ε-Cu3Sn (Pmmn): theory against experiment

Heat capacity at 300 K
- calculated, r2SCAN, quasi-harmonic to first order, at constant pressure, with the electrons' part, if any: 101.2 J/(K mol Cu3Sn)
- calculated, r²SCAN: 101.2 J/(K mol Cu3Sn)
- experiment: 101 J/(mol K) (heat capacity, orthorhombic Cu3Ti type)

Bulk modulus
- calculated, MACE-MPA-0 (machine-learned potential): 108.2 GPa
- calculated, r²SCAN: 125 GPa
- calculated, r2SCAN+D3(BJ): 135 GPa
- calculated, r2SCAN+rVV10: 132 GPa
- calculated, GGA-PBEsol: 128.8 GPa
- experiment: 113.8 GPa (ultrasonic pulse-echo)

Poisson's ratio
- calculated, r²SCAN: 0.34
- calculated, MACE-MPA-0 (machine-learned potential): 0.352
- experiment: 0.33 (orthorhombic Cu3Ti type)
- experiment: 0.32 (ultrasonic pulse-echo)

Density
- calculated, r²SCAN: 9.153 g/cm³
- calculated, LDA: 9.574 g/cm³
- calculated, GGA-PBEsol: 9.269 g/cm³
- calculated, r2SCAN+rVV10: 9.29 g/cm³
- experiment: 8.9 g/cm³ (orthorhombic Cu3Ti type)

Volume
- calculated, GGA-PBE: 14.66 Å³/atom
- calculated, r2SCAN+D3(BJ): 13.7 Å³/atom
- calculated, BLYP: 15.72 Å³/atom
- calculated, PET-OMAD-S (machine-learned potential): 13.79 Å³/atom
- calculated, WC: 14.04 Å³/atom
- calculated, SevenNet-0 (machine-learned potential): 14.47 Å³/atom
- calculated, r²SCAN: 14.03 Å³/atom
- calculated, LDA: 13.41 Å³/atom
- calculated, GGA-PBEsol: 13.85 Å³/atom
- calculated, PBE+rVV10L: 14.4 Å³/atom
- calculated, optB86b-vdW: 14.28 Å³/atom
- calculated, HSE06: 14.42 Å³/atom
- calculated, r2SCAN+rVV10: 13.83 Å³/atom
- calculated, r2SCAN+SOC: 14.02 Å³/atom
- experiment: 14.05 Å³/atom (diffraction)

Shear modulus
- calculated, r2SCAN+rVV10: 48 GPa
- calculated, GGA-PBEsol: 46 GPa
- calculated, MACE-MPA-0 (machine-learned potential): 35.51 GPa
- calculated, r²SCAN: 45 GPa
- experiment: 41.69 GPa (293 K, from Young's modulus and Poisson's ratio measured in compression)
- experiment: 46.7 GPa (ultrasonic pulse-echo)